Crystal; Symmetry; System; Method; Remark; Result; experimental value
KGaSnO4; C2/m; temperature: 300; Boltzmann equation in PET-MAD, on a structure that the potential relaxed and DFT didn't; -; "κ_C/(κ_P + κ_C) at 300 K (phonon BTE, ML potential) 8 %; relative contribution of four-phonon processes to the scattering of heat-carrying modes at 300 K, from the Boltzmann transport equation with a machine-learned potential 5 %; phonon mean free path at 50% cumulative lattice thermal conductivity at 300 K (BTE, machine-learning potential) 13.7 nm"; -
Se2Te; R-3m; -; optB86b-vdW; -; "density ρ 5.67 g/cm3; total density of states (TDOS) at E_F 0.004 per eV per atom"; -
KRh4Zn2P2; P4/mmm; compare: mixture; PBE against the same mixture; -; PBE energy relative to the mixture of competing phases 36 meV per atom; -
AlB2-type yttrium diboride; -; pressure: 12 GPa; DFT (r2SCAN); -; "product of resistivity and electron mean free path in the ab plane 10.46 10⁻¹⁶ Ω m²; c-axis resistivity scaling figure of merit (ρ_0λ) 14.79 10⁻¹⁶ Ω m²"; -
FeSi-type AuBe; -; -; linear response in PBEsol; -; electron-phonon mass enhancement parameter λ 0.60; electron–phonon coupling constant = 0.54 (cubic FeSi-type B20, by McMillan's formula, specific heat and McMillan inversion)
N5V4Zr; R-3m; spin-paired calculation; DFT (PBE); -; average volume per atom 9.4 A^3/atom; -
bismuth selenoiodide; Pnma; -; r2SCAN+rVV10; -; "density ρ 6.75 g/cm3; formation energy with respect to competing phases 56 meV per atom; cohesion energy 2.67 eV/atom"; density = 7.16 g/cm³ (298 K, X-ray)
gallium monoxide; Imm2; -; r2SCAN+rVV10 with independent particles and HSE06's gap, where absorption reaches 1 per μm; by direct transitions alone, 0.05 eV above the indirect gap; photon energy at which the absorption coefficient reaches 1 μm⁻¹ 3.00 eV; -
PdReCl6; R-3; -; r2SCAN+rVV10; -; net magnetization 0.12 μB/atom; -
thallium(III) iodate; R-3; -; r2SCAN+rVV10; -; average volume per atom 15.2 A^3/atom; -
NbRu2; I4/mmm; -; DFT (PBE); -; "density of states N(E) averaged over approximately E_F ± 0.2 eV 0.936 states/eV per atom; mean magnitude of the group velocity on the Fermi surface 3.962 10⁵ m/s"; -
AuNa2; I4/mcm; wavelength: 633, thickness: 10; DFT (PBEsol); -; "smallest principal value of ħω_p 4.40 eV; optical reflectance for 633 nm light 80 %; plasmonic quality factor −ε_1/ε_2 at 633 nm 3.00; L* 89; redness (a*) -1; b* 13"; -
BaMg2Sb2; I4/mmm; -; DFT (r2SCAN); -; "density ρ 4.60 g/cm3; formation energy with respect to competing phases 43 meV per atom; cohesion energy 3.04 eV/atom"; BaMg2Sb2 (Al2CaSi2 type, P-3m1): density = 4.47 g/cm³ (X-ray density)
Ba3SeTe2; P3m1; ordered, space group P3m1, 31% unlike pairs; DFT (PBE); -; hole effective mass (harmonic mean over directions) 0.879 m0; -
TiSiC2; R3m; -; PBEsol on HSE06 bands+SOC; -; "orientation-averaged mobility of holes at 300 K 46.46 cm² V⁻¹ s⁻¹; in-plane (ab) hole mobility at 300 K 30.75 cm² V⁻¹ s⁻¹; hole mobility parallel to c at T = 300 K 77.88 cm² V⁻¹ s⁻¹; μ_h along the stress axis at 300 K 30.75 cm² V⁻¹ s⁻¹; μ_p (⊥ stress, avg., 300 K) 54.31 cm² V⁻¹ s⁻¹"; -
RbPbBr3; Cmcm; -; r2SCAN+rVV10; -; net magnetization 0.00 μB/atom; -
half-Heusler LuNiSb; -; -; DFT (PBEsol); -; "longitudinal sound velocity v_l (polycrystalline) 4.451 km/s; polycrystalline shear wave velocity 2.605 km/s; elastic Debye temperature θ_D 318.4 K"; longitudinal speed of sound = 4.5 km/s (polycrystal, 295 K, ultrasonic pulse measurement), transverse speed of sound = 2.585 km/s (polycrystal, 295 K, ultrasonic pulse measurement)
IrPt3Si4; Pm; -; r2SCAN+rVV10; -; density of states N(E) averaged over approximately E_F ± 0.4 eV 0.211 states/eV per atom; -
WOBr3; C2/m; -; hybrid DFT (HSE06); -; calculated band gap 1.34 eV; -
GeHf3O8; P2/c; -; DFT (r2SCAN); -; average volume per atom 10.7 A^3/atom; -
KO2Tl; R-3m; -; r2SCAN+rVV10; -; "density ρ 7.39 g/cm3; formation energy with respect to competing phases -149 meV per atom; cohesion energy 3.49 eV/atom"; -
MoN2Ti; P-6m2; -; DFT (PBEsol); -; bulk modulus K 330 GPa; -
CdMg3S3Se3Zn2; P31m; -2.4% [0001] uniaxial strain; DFT (PBEsol); -; "lowest optical phonon frequency at Γ (imaginary shown as negative) 60.04 cm⁻¹; relative permittivity ε_r (electronic contribution, averaged over directions) 5.603; mean long-wavelength refractive index 2.367"; -
Hf2Pd; I4/mmm; in the Hf2Au lattice; DFT (r2SCAN); -; "density of states N(E) averaged over approximately E_F ± 0.2 eV 0.711 states/eV per atom; mean magnitude of the group velocity on the Fermi surface 4.228 10⁵ m/s; isotropically averaged Drude plasma energy 4.569 eV; bare in-plane plasma frequency ω_p,ab 4.371 eV; free-carrier plasma energy in the c direction 4.942 eV; bulk resistivity × MFP, directional mean 12.14 10⁻¹⁶ Ω m²"; -